We ran PBE on ZnBeF4 [P3121] and found that its density is 2.80 g/cm³, its energy above competing phases is 38 meV/atom and its cohesive energy is 4.31 eV/atom.
When Ag [Fm-3m] (at 20 GPa) is calculated with EAM (force field), the volume is 14.9 Å³/atom. When Ag (Fm-3m) at ambient pressure is measured, the volume is 17.05 Å³/atom (293 K, diffraction).